Calculated properties

Experimentally, GaInS3 (P61) has a band gap of 2.73 eV (imaging spectroscopic ellipsometry). Within r2SCAN+D3(BJ), GaInS3 (#36) is found to have a calculated direct gap Eg,dir of 2.418 eV.
Within DFT-LDA, N4NbO2TaY2 (#6) (remark: doubtful) is found to have a CBM effective mass of 1.13 m0.
La3NS3 (#62) was studied in r2SCAN + SOC, where its VB spin splitting equals 0.00 meV, its coefficient α of the SOC-induced valence-band spin splitting equals 0.00 eV Å, its spin-orbit-induced spin splitting in the conduction band equals 0.00 meV and its SOC-induced spin-splitting parameter α (conduction band) equals 0.00 eV Å.
Within MACE-MPA-0 (machine-learned potential), MnRhZn6 (#225) is found to have a longitudinal wave velocity of the polycrystalline aggregate of 4.613 km s⁻¹, a speed of sound (shear waves, polycrystal) of 2.380 km s⁻¹ and a Debye temperature derived from elastic moduli of 329.1 K.
In experiments on NbO3Sr (Pnma), the volume is 13.07 Å³/atom (diffraction). Within HISS, tetragonal perovskite NbO3Sr (#140) is found to have a volume of 13 Å³/atom.
weberite-type O7Sm3Ta (#63) was studied in hybrid DFT (HSE06), where its high-frequency relative permittivity equals 4.11, its refractive index n equals 2.03, its Δn equals 0.036, its R (below Eg) equals 0.115 and its αel equals 18.7 Å³ per formula unit.
Ca5SiO4(PO4)2 (P212121) was studied in DFT (r2SCAN), where its formation energy per atom equals -3.2 eV per atom.
Within r2SCAN+rVV10, Al5TaTi2 (#47) is found to have a formation energy per atom of -0.4 eV per atom.
Ag2FeVS4 (Amm2) was studied in hybrid DFT (HSE06) (remark: not the ground state; doubtful), where its calculated E_gap equals 1.2 eV.
Within DFT (PBEsol), GeO8SiSr4 (#22) is found to have a volume of 15 Å³/atom.
the Co2Si(001)/Cu3Sn(100) interface was studied in r2SCAN+rVV10, where its work of interfacial separation equals 2.98 J m⁻², its d_min (film–substrate) equals 2.38 Å and its contact potential difference Φ(Co2Si) − Φ(Cu3Sn) equals 0.0146 eV.
Ge6V2W (#21) was studied in DFT (r2SCAN), where its Vzz at the V nucleus equals 0.95 ×10²¹ V/m², its ηQ(V) equals 0.43, its modulus of the vanadium nuclear quadrupole coupling e²Qq/h equals 1.19 MHz, its max. NQR freq. (V) equals 0.250 MHz, its Vzz at the W nucleus equals 3.22 ×10²¹ V/m² and its ηQ(W) equals 0.42.
Within r2SCAN+rVV10, Ba2GaRh2 (#166) (remark: elastically unstable) is found to have a second-order elastic constant C11 of 72.5 GPa, a second-order elastic constant C12 of 18.4 GPa, a second-order elastic constant C13 of 5.0 GPa, a second-order elastic constant C33 of 28.7 GPa, a second-order elastic constant C44 of -1.7 GPa and a second-order elastic constant C14 of 0.5 GPa.
Within DFT (r2SCAN), Ba2Ge2O7Zn(110) (#113) is found to have a surface energy per unit area of 1.0 J m⁻².
Within optB88-vdW, In4PSb3 (#23) is found to have an electronic density of states near the Fermi level (within about 0.2 eV) of 0.396 states/eV per atom.
BiC2Ti3 (#194) was studied in DFT (r2SCAN), where its average QTAIM charge of Ti equals 1.59 e, its average QTAIM charge of C equals -2.01 e and its average QTAIM charge of Bi equals -0.75 e.
Within r2SCAN+rVV10, the V3Sb(111)/MoB2(01-12) interface is found to have a work of interfacial separation of 5.00 J m⁻², a d_min (film–substrate) of 2.13 Å and a contact potential difference Φ(V3Sb) − Φ(MoB2) of -0.37 eV.
Within DFT (PBEsol), Sn substituting for W in MnWN2 (P63/mmc) (1 in 8) is found to have an electronic density of states near the Fermi level (within about 0.4 eV) of 0.451 states/eV per atom, a spin polarization near the Fermi level of -14.25 % and a maximum spin magnetic moment on a single atom of 2.079 Bohr magnetons.
Within band alignment (HSE06, as a correction to r2SCAN+rVV10), titanium nitride fluoride(001) (#59) is found to have a minimum band offset relative to InP (HSE06) of -1.14 eV, a VBO for holes coming from InP (HSE06, most stable face) of 1.45 eV and an E_CBM − E_CBM(InP) for the most stable facet in HSE06 of -1.14 eV.
Within DFT (PBEsol), nickel monoboride (#11) is found to have an electronic density of states near the Fermi level (within about 0.4 eV) of 0.311 states/eV per atom and a highest Γ-point phonon frequency of the simulation cell of 789.2 cm⁻¹.
B3LiNaSi (#164) was studied in DFT (r2SCAN), where its volumetric mass density equals 1.80 g cm⁻³, its energy relative to competing phases equals 113 meV per atom and its atomization energy per atom equals 4.41 eV per atom.
NaS2Sn (#166) was studied in r2SCAN+rVV10, where its shear modulus equals 28 GPa and its Young's modulus E equals 70 GPa.
Within HSE06 + SOC, electrons in Hg2P2O7·2H2O (P-1) is found to have a S at carrier concentration 1e+18 cm⁻³ and T = 300 K of -407 μV/K, a S at carrier concentration 1e+19 cm⁻³ and T = 300 K of -216 μV/K and a S at carrier concentration 1e+20 cm⁻³ and T = 300 K of -70 μV/K.
Hole carriers in AgAsO3 (#12) was studied in HSE06 + SOC, where its highest power factor normalised by the relaxation time at room temperature equals 14 ×10¹⁰ W/(m K² s), its highest power factor normalised by the relaxation time at 600 K equals 30 ×10¹⁰ W/(m K² s) and its highest power factor normalised by the relaxation time at 900 K equals 41 ×10¹⁰ W/(m K² s).
The O self-interstitial in tantalum pentoxide (#8) was studied in r2SCAN with HSE06 band edges (remark: further charges may be stable), where its ZPL of the conduction-band-to-defect transition (initial charge state +2) equals 3.23 eV, its reorganisation energy λ for electron capture by a centre of charge +2 equals 1.36 eV, its photoluminescence peak energy for radiative recombination of a conduction-band electron with the defect in charge state +2 equals 1.87 eV and its FWHM at room temperature of the luminescence from electron capture by a centre of charge +2 equals 0.88 eV.
Within DFT (r2SCAN), Ni6Pd2N (Fm-3m) is found to have an interband imaginary permittivity ε″ at 0.5 eV of 101, an interband imaginary permittivity ε″ at 0.75 eV of 61, an interband imaginary permittivity ε″ at 1 eV of 50, an interband imaginary permittivity ε″ at 1.25 eV of 39, an interband imaginary permittivity ε″ at 1.5 eV of 35 and an interband imaginary permittivity ε″ at 2 eV of 23.
The (10-10) surface of CdCo2F6 (P-31m) (9.0 Å film) was studied in DFT (r2SCAN), where its surface electron affinity χ equals 4.1 eV.
Within DFT (r2SCAN), Au5Tl (#191) is found to have a shear modulus of 12 GPa and a Young's modulus E of 35 GPa.
Within DFT (r2SCAN), InNTiZr2 (#123) is found to have a calculated E_gap of 0.0 eV.
CoCu3Ti4 (#107) was studied in MGGAC, where its electronic density of states near the Fermi level (within about 0.2 eV) equals 0.738 states/eV per atom.
Cs2PbI2Br2 (I4/mmm) was studied in r2SCAN+rVV10, where its volume equals 47 Å³/atom.
Within DFT (r2SCAN), Ag5Mg (#38) is found to have a ρλ along the worst axis of 11.6 ×10⁻¹⁶ Ω m².